{"formula": "LaSnTe", "sg": "P4/nmm, No. 129", "xc": "HSE06", "calculated band gap E_g [eV]": 0.00}
{"formula": "SrAl₂H₈", "sg": "C2/m, No. 12", "xc": "HSE06", "calculated band gap E_g [eV]": 4.63}
{"formula": "BaCa₂SeO₆", "sg": "R-3, No. 148", "case": "under biaxial strain of +1% in the (0001) plane", "xc": "r2SCAN", "calculated band gap E_g [eV]": 3.14}
{"formula": "K₃Ca₂BiO₆", "sg": "C2/m, No. 12", "xc": "r2SCAN", "calculated band gap E_g [eV]": 2.32}
{"formula": "tin hexathiohypodiphosphate", "sg": "R-3, No. 148", "xc": "r²SCAN+rVV10", "calculated band gap E_g [eV]": 1.66}
{"formula": "TaV₅Ru₆", "sg": "Cmmm, No. 65", "xc": "r2SCAN", "calculated band gap E_g [eV]": 0.00}
{"formula": "YGaSn", "sg": "P3m1, No. 156", "xc": "HSE06", "calculated band gap E_g [eV]": 0.00}
{"formula": "Cs₂Cu₂US₄", "sg": "C2/m, No. 12", "xc": "r²SCAN+rVV10", "calculated band gap E_g [eV]": 0.54}
{"formula": "Pd₆Zn₂Si", "sg": "P-62m, No. 189", "xc": "HSE06", "calculated band gap E_g [eV]": 0.00}
{"formula": "FeSiP₆", "sg": "C2/m, No. 12", "xc": "HSE06", "calculated band gap E_g [eV]": 0.20}
{"formula": "SnSe₅", "sg": "C2/m, No. 12", "xc": "HSE06", "calculated band gap E_g [eV]": 0.78}
{"formula": "Ba2AuP", "sg": "R3m", "xc": "PBE0", "calculated band gap E_g [eV]": 1.92}
{"formula": "Ti₄Ni₃", "sg": "R-3, No. 148", "xc": "r2SCAN", "calculated band gap E_g [eV]": 0.00}
{"formula": "beryllium aluminium oxide", "sg": "Pnma, No. 62", "xc": "GW (G0W0@r²SCAN)", "calculated band gap E_g [eV]": 9.98, "experiment": "band gap 9.0 eV (approximate value)"}
{"formula": "ordered W₀.₆Mo₀.₄Ru", "sg": "P4/mmm, No. 123", "case": "in the Nb₃Mo₂Ru₅ lattice", "xc": "HSE06", "calculated band gap E_g [eV]": 0.00}
{"formula": "MgCaO2", "sg": "Pmmn", "xc": "HSEsol", "calculated band gap E_g [eV]": 5.80}
{"formula": "Dion–Jacobson CsBa₂Nb₃O₁₀", "xc": "HSE06", "calculated band gap E_g [eV]": 2.77, "experiment": "band gap 3.25 eV (powder, diffuse reflectance)"}
{"formula": "VIrGe", "sg": "P-42m, No. 111", "case": "in the TaIrGe lattice", "xc": "r²SCAN+D3(BJ)", "remark": "doubtful: the gap is so narrow that the bands may be crossed or inverted", "calculated band gap E_g [eV]": 0.03}
{"formula": "NaCmNb₄O₁₂", "sg": "I4/mmm, No. 139", "xc": "HSE06", "calculated band gap E_g [eV]": 2.79}
{"formula": "RhPt(110) surface", "sg": "P4/nmm, No. 129", "case": "7.7 Å thick film", "xc": "HSE06", "calculated band gap E_g [eV]": 0.00}
{"formula": "Ca₂BN₂Cl", "sg": "R-3m, No. 166", "xc": "HSE06", "calculated band gap E_g [eV]": 4.25, "experiment": "Ca2BN2Cl (Pnma): band gap 3.99 eV (powder, diffuse reflectance)"}
{"formula": "K2SiN2", "sg": "Ibam", "xc": "HSE06", "calculated band gap E_g [eV]": 3.22}
{"formula": "SrCu2O2", "sg": "I41/amd", "case": "-2% uniaxial strain along [001]", "xc": "HSE06", "calculated band gap E_g [eV]": 3.28, "experiment": "SrCu2O2 (I41/amd): band gap 3.2 eV (p-type)"}
{"formula": "KSrBP₂O₈", "sg": "Cc, No. 9", "xc": "r2SCAN", "calculated band gap E_g [eV]": 6.11}